triclinic Fe1 Ge2 Nd1 (P$\bar{1}$); r2SCAN (remark: metallic, and in good metals electrons carry most of the heat); Debye temperature: 288 K; minimum lattice thermal conductivity: 0.69 W/(m K)
titanium silicon carbide MAX phase; B3LYP; Debye temperature: 802 K [expt.: Debye temperature = 620 K (calorimetric, T^3 term of the heat capacity)]